Simulation summary

HSE gives Cu<sub>5</sub>O<sub>4</sub>F (space group P1, #1) an E<sub>form</sub> of -0.81 eV per atom. MS2 gives V2AlC MAX phase (space group P63/mmc) an E<sub>form</sub> of -0.53 eV per atom. Measurements on it find a formation enthalpy of -188 kJ/mol (at 298 K, from a reaction's equilibrium temperature). r²SCAN+rVV10 predicts that Ca<sub>3</sub>Sb<sub>2</sub> (space group P-3m1, #164) has a density of states effective mass for electrons of 1.1 m₀, an effective density of states in the conduction band at 300 K of 3e+19 per cm³, an energy offset of the second conduction band from the first of 0.83 eV, a m<sub>h</sub> of 0.42 m₀, a m*<sub>DOS</sub>,h of 0.58 m₀ and an effective density of states for holes at T = 300 K of 1.1e+19 per cm³. r²SCAN gives Ca2AgAu3Zn4 (space group P-4m2) an electron occupation of the 4d subshell per silver atom of 9.9, a centroid of the occupied Ag 4d PDOS (E<sub>F</sub> = 0) of -5.13 eV, an electron occupation of the 5d subshell per gold atom of 9.8, a centroid of the occupied Au 5d PDOS (E<sub>F</sub> = 0) of -4.96 eV, an electron occupation of the 3d subshell per zinc atom of 10 and a centroid of the occupied Zn 3d PDOS (E<sub>F</sub> = 0) of -7.58 eV. r²SCAN with HSE06's shift gives glassy As<sub>28</sub>Te<sub>65</sub>Se<sub>7</sub> (remark: a learned potential made the glass) a RI at 1550 nm of 4.405. GGA-PBEsol gives CdZn<sub>2</sub>SSe<sub>2</sub> (space group Cm, #8) (+1% [100] uniaxial strain) (remark: doubtful) a static k value of 10.5. r²SCAN gives MgPbGeO<sub>4</sub> (space group Pmc2<sub>1</sub>, #26) a minimum optical phonon frequency ω<sub>min</sub> at the Γ point (imaginary modes negative) of 66.40 cm^-1. LDA predicts that ZrSnS<sub>4</sub> (space group C2/m, #12) has a V/N of 21.4 Å3/atom.